First-principles data

r²SCAN predicts that Rb₂Co₂PdS₄ (C2/m) has an energy above hull of 35 meV/atom, a cohesive energy of 3.80 eV/atom and a density of 4.14 g/cm³.
r²SCAN gives PdGaSn (F4̄3m) a bulk modulus of 96 GPa.
r²SCAN predicts that amorphous Si79H21 at 2.302 g/cm³ (remark: a learned potential made the glass) has a static dielectric constant of 14.598.
HSE predicts that C₆H₈N₂O₄ (P2₁/c) has a theoretical least direct gap of 2.88 eV and a theoretical band gap with spin-orbit coupling of 2.83 eV.
r²SCAN gives BaGe (barium monogermanide) (Cmcm) a plasma energy of 1.8 eV, a root mean square Fermi speed of 0.41 ×10⁶ m/s, a coupling weighted logarithmic mean phonon energy of 10 meV, a coupling weighted root mean square phonon energy of 13 meV, a lambda times mean square phonon energy of 29 meV² and a phonon energy below which half of lambda lies of 11 meV.
r²SCAN+rVV10 shifted to the HSE06 gap gives C₁₄H₁₀CuN₆O₄ (Cc) a refractive index at long wavelengths of 1.67, an electronic permittivity of 2.80, a refractive index at 589 nm of 1.70, a birefringence at long wavelengths of 0.103, a birefringence at 589 nm of 0.109 and a Abbe number of 34.
strained cells' stresses (r²SCAN) gives CuGaSiSe₄ (I4̄) a longitudinal modulus, as AMSET was given it of 81 GPa.
r²SCAN+SOC predicts that mobile electrons in In₅As₃S₃ (Pmm2) (remark: The undoped crystal's own electrons and holes change the coefficient by 10 μV/K or more up to 10¹⁸ per cm³ at 900 K, and the second set's often at heavier doping and lower temperature too. Those values hang on the gap, and on giving electrons and holes the same relaxation time. r2SCAN usually makes a gap too narrow. HSE06 gives these bands a gap of 0.98 eV) has a highest power factor over relaxation time (300 K) of 1.3 ×10¹⁰ W/(m K² s), a highest power factor over relaxation time (600 K) of 3.5 ×10¹⁰ W/(m K² s) and a highest power factor over relaxation time (900 K) of 6.3 ×10¹⁰ W/(m K² s).
r²SCAN gives TiPdAu₆ (C2/m) an elastic constant (C44) of 36.1 GPa, an elastic constant (C55) of 30.3 GPa, an elastic constant (C66) of 59.5 GPa, an elastic constant (C15) of -12.5 GPa, an elastic constant (C25) of 8.0 GPa and an elastic constant (C35) of 15.8 GPa.
r²SCAN+rVV10 with HSE06 band edges gives an Y-on-Mg antisite in Y₂MgSe₄ spinel a transition level above valence band (+1/0) of 2.13 eV and a transition level below conduction band (+1/0) of 0.04 eV.
GGA-PBEsol predicts that HfMnFeP2 (F222) has a volume of 13 Å³ per atom.
r²SCAN gives Pd₅Sn₈ (Pm3̄m) a magnetic moment of 0.0 μB per atom.
r²SCAN gives IrPTe (P2₁3) a highest polar longitudinal frequency of 390 cm-1.
r²SCAN predicts that Zr₃Ru₄Sn (R3̄m) has a bulk modulus of 200 GPa.
r²SCAN predicts that CuU₃O₁₀ (P1̄) has a bulk modulus of 95 GPa.
As measured, AgInS2 (R-3m) at ambient pressure has a volume of 19.76 Å³/atom (diffraction). GGA-PBEsol predicts that AgInS₂ (AIS) (R3̄m) (external pressure of 16 GPa) has a volume of 17 Å³ per atom.
r²SCAN predicts that UNi₄Sn (F4̄3m) has an interband ε2 (0.5 eV) of 70, an interband ε2 (0.75 eV) of 41, an interband ε2 (1 eV) of 37, an interband ε2 (1.25 eV) of 33, an interband ε2 (1.5 eV) of 29 and an interband ε2 (2 eV) of 24.
r²SCAN predicts that CaSc₃Al₈ (P3m1) has an interband ε2 (3 eV) of 19 and an interband ε2 (5 eV) of 8.1.
r²SCAN predicts that InCr₅Se₈ (F4̄3m) has a states at the Fermi level of 0.022 per eV per atom.
r²SCAN predicts that Pd₆AlSn₂ (P6̄2m) has a resistivity times mean free path along worst axis of 14.3 ×10⁻¹⁶ Ω m².
r²SCAN gives Rh₄Al₂₁ (Cmce) a volume of 16 Å³ per atom.
r²SCAN gives BaCaCuF6 (Imma) a shear modulus of 17.8 GPa, a Young's modulus of 49.5 GPa, a Poisson ratio of 0.39, a density of 4.46 g/cm³, a hydrostatic bulk modulus of 68.8 GPa and a universal anisotropy index of 13.
r²SCAN with HSE06 band edges predicts that a substitutional B impurity at the C site in ScAl₃C₃ (P6₃/mmc) (defect at 4f (1/3, 2/3, 0.09), optimal synthesis conditions for its formation) has a formation energy with Fermi level at valence band top (charge +1) of 1.48 eV, a formation energy with Fermi level at valence band top (charge 0) of 1.35 eV and a formation energy with Fermi level at valence band top (charge -1) of 1.39 eV.
r²SCAN+rVV10 with HSE06 band edges predicts that a Ca-on-Mg antisite in CaMg₂Bi₂ (P3̄m1) (defect formation energy minimized over growth conditions) has a formation energy with Fermi level in mid gap of 0.43 eV.
r²SCAN gives V₃CrIn₂C₂ (P3m1) a shear modulus of 98.3 GPa, a Young's modulus of 240 GPa, a Poisson ratio of 0.22, a density of 7.10 g/cm³, a hydrostatic bulk modulus of 143 GPa and a universal anisotropy index of 0.06.
r²SCAN gives a NbPtSi(001) slab (Pnma) (top layer Nb, then Si) a work function of 4.5 eV.
r²SCAN gives Nb6VMo (I4/mmm) a unscreened plasma energy of free electrons of 6.48 eV, a least unscreened plasma energy over polarisations of 5.79 eV, a lowest plasmon of 10.67 eV, a plasmonic quality −ε1/ε2 at 633 nm of 0.16, a sunlight absorbed by an opaque piece of 32 % and a daylight through a 10 nm film of 19 %.
GGA-PBEsol predicts that Ga₅As₃Se₃ (Pmm2) has a hole mass (harmonic mean over directions) of 0.408 m_e, a shear modulus (Hill average) of 27.21 GPa, a Young's modulus (Hill average) of 68.50 GPa, a Poisson's ratio (Hill average) of 0.259 and a longitudinal speed of sound in a polycrystal of 4.026 km/s.
r²SCAN predicts that LaNiGa₃ (I4̄m2) has a colour CIELAB (L*) of 76, a colour CIELAB (a*) of -4, a colour CIELAB (b*) of 0.00 and a colour CIELAB (C*) of 4.
r²SCAN+U and HSE06 predicts that Sr₂YNi₂AlO₇ (Ima2) has an elastic constant (C44) of 54.8 GPa, an elastic constant (C55) of 35.1 GPa and an elastic constant (C66) of 39.4 GPa.
When Ca2CuO3 (Immm) is measured, the Debye temperature is 513 K (polycrystal, calorimetric, heat capacity fit). r²SCAN gives Ca₂CuO₃ (dicalcium cuprate) (Immm) a bulk over shear modulus of 1.76, a longitudinal sound speed of 7.17 km/s, a transverse sound speed of 4.07 km/s, a mean sound speed of 4.53 km/s, a Debye temperature of 582 K and a minimum lattice thermal conductivity of 1.6 W/(m K).
r²SCAN+rVV10 predicts that Sb(0001) (R3̄m) on top of Ta₂C(0001) (P3̄m1) has a work of separation of 2.06 J/m², a shortest distance across of 2.72 Å and a contact potential of -0.972 eV.